[r²SCAN] SrLaY2Fe [P4/mmm, no. 123]: average volume per atom = 34.1 A^3/atom
[r²SCAN] Mg3Zn4O7 [R3m, no. 160]: average volume per atom = 11.8 A^3/atom
[r²SCAN] Mg7Ag12Ga [R3m, no. 160]: average volume per atom = 17.6 A^3/atom
[GGA-PBEsol] NiCrF5 [C2/c]: average volume per atom = 12.1 A^3/atom
[r²SCAN] TiMoRu3Ir3 [P4mm, no. 99]: average volume per atom = 14.2 A^3/atom
[r2SCAN+rVV10] KAlGeSe3 [P21/m, no. 11]: average volume per atom = 25.2 A^3/atom
[r²SCAN] Ta5Nb2 [I4/mmm, no. 139]: average volume per atom = 18.0 A^3/atom
[HSE06+D3] In2H2FBr3 [P3m1, no. 156]: average volume per atom = 18.8 A^3/atom
[r²SCAN] LiAu7 [I4/mmm, no. 139]: average volume per atom = 17.0 A^3/atom
[r²SCAN] NaLi3Zn2Ge2Se8 [P1, no. 1]: average volume per atom = 24.4 A^3/atom
[r²SCAN] Ba3HfSn2O9 [P-3m1, no. 164]: average volume per atom = 14.2 A^3/atom
[r²SCAN] UCrP [P21/m, no. 11]: average volume per atom = 16.2 A^3/atom
[r2SCAN+U] Bi2MoO6 [Pca21, no. 29]: average volume per atom = 13.9 A^3/atom [experiment: volume 13.59 Å³/atom (diffraction)]
[r²SCAN] ordered Zr0.5Ti0.5O2 [C2/m, no. 12]: average volume per atom = 13.3 A^3/atom
[SevenNet-l3i5 (machine-learned potential)] Mg3Ru2Ag [P4/mmm, no. 123]: average volume per atom = 16.3 A^3/atom
[r2SCAN+U+rVV10] V6O5F19 [Cm, no. 8]: average volume per atom = 11.9 A^3/atom
[rMS-RPBEl] Ti3VN4 [Cmmm], -0.75% biaxial strain in the (001) plane: average volume per atom = 9.3 A^3/atom
[r²SCAN] La2InRhO6 [P21/c, no. 14]: average volume per atom = 13.3 A^3/atom
[r²SCAN] Fe5Co2 [P-1, no. 2]: average volume per atom = 11.4 A^3/atom
[r2SCAN+rVV10] MnSnN2 [Pna21, no. 33]: average volume per atom = 13.9 A^3/atom
[r²SCAN] wollastonite-2M (CaSiO3): average volume per atom = 13.2 A^3/atom [experiment: volume 13.25 Å³/atom (diffraction)]
[r²SCAN] Ca2Co5Ge4 [Fmmm, no. 69]: average volume per atom = 16.0 A^3/atom
[r2SCAN+rVV10] LiTl2SrI5 [Cmc21, no. 36]: average volume per atom = 38.3 A^3/atom
[r²SCAN] Sc3HfH8 [I4/mmm]: average volume per atom = 8.9 A^3/atom
[GGA-PBEsol] MgZn2SSe2 [I-4m2, no. 119]: average volume per atom = 22.4 A^3/atom
[GGA-PBEsol] MoWAl [Cmcm, no. 63]: average volume per atom = 15.2 A^3/atom
[r²SCAN] Ni0.25Co0.75Si [P213, no. 198], configurationally random alloy: average volume per atom = 10.6 A^3/atom
[r²SCAN] RbCoNpN3 [P-1, no. 2]: average volume per atom = 17.8 A^3/atom
[vdW-DF] ZrNbSe4 [P2/m, no. 10]: average volume per atom = 26.1 A^3/atom
[HISS+SOC] Nb [Im-3m, no. 229], +0.8% (110) biaxial strain: average volume per atom = 18.0 A^3/atom [experiment: unstrained Nb (Im-3m): volume 18.56 Å³/atom (diffraction)]
[r²SCAN] SrSiN2 [C2/c, no. 15]: average volume per atom = 12.9 A^3/atom [experiment: SrSiN2 (P21/c): volume 13.81 Å³/atom (diffraction)]
[HSE] La5OsSe4 [I4/m, no. 87]: average volume per atom = 28.8 A^3/atom